Calculated properties

At the r²SCAN+rVV10 level, Tl2TmNpSe4 (P2/m) shows an atomic volume of 29 Å3/atom. At the r²SCAN+rVV10 level, TcClF3 (Pc) shows an atomic volume of 17 Å3/atom. According to r2SCAN, Lu3Hf2N4 (P-3m1) has an atomic volume of 14 Å3/atom. At the r2SCAN level, C15 YFe2 (Fd-3m) shows an atomic volume of 17 Å3/atom. At the BEEF-vdW level, YAu2 (I4/mmm) shows an atomic volume of 22 Å3/atom. At the r2SCAN level, K2NiVS4 (Fddd) shows an atomic volume of 25 Å3/atom. At the SevenNet-l3i5 (machine-learned potential) level, CdHg5Te6 (P31m) shows an atomic volume of 37 Å3/atom. At the r²SCAN+rVV10 level, TlCaAsI6 (P312) shows an atomic volume of 42 Å3/atom. According to HSE06, TiRuAl (Cmcm) has an atomic volume of 15 Å3/atom. At the r2SCAN level, Sc9MgZr2 (P4/mmm) shows an atomic volume of 24 Å3/atom. According to r²SCAN+rVV10, Rb3Pm2AcSe6 (C2/m) has an atomic volume of 33 Å3/atom. At the r2SCAN level, Co2AlGe2 (P-3m1) (+2% equibiaxial strain in (0001)) shows an atomic volume of 14 Å3/atom. At the r2SCAN level, Mn2Fe3Ga (P-3m1) shows an atomic volume of 12 Å3/atom. At the PET-OMat-S (machine-learned potential) level, In2AlAsSb2 (P3m1) shows an atomic volume of 32 Å3/atom. At the r2SCAN level, Ho2Th (Immm) shows an atomic volume of 31 Å3/atom. According to r2SCAN, Fe3Te4 (R-3) has an atomic volume of 23 Å3/atom. According to PET-OMAD-S (machine-learned potential), MgCdCu3Sn (P63mc) has an atomic volume of 16 Å3/atom. According to r²SCAN+rVV10, Ba4AuAsO (Cmcm) has an atomic volume of 33 Å3/atom. According to r2SCAN, HfV(PO4)3 (R-3) has an atomic volume of 14 Å3/atom. When RbCuO2 (Cmcm) is measured, the volume is 19.50 Å³/atom (diffraction). At the r2SCAN level, RbCuO2 (Cmcm) shows an atomic volume of 19 Å3/atom. As measured, ZrSe3 (P21/m) at ambient pressure has a volume of 23.74 Å³/atom (diffraction). According to GFN1-xTB (tight binding), ZrSe3 (Cmcm) (at 4.5 GPa) has an atomic volume of 20 Å3/atom. According to HISS, Ga3B2As4Sb (Cm) has an atomic volume of 19 Å3/atom. At the r2SCAN level, CeNiIn (P-62m) shows an atomic volume of 21 Å3/atom. According to rSCAN, CdMnTe2 (R3m) (remark: not the ground state) has an atomic volume of 34 Å3/atom.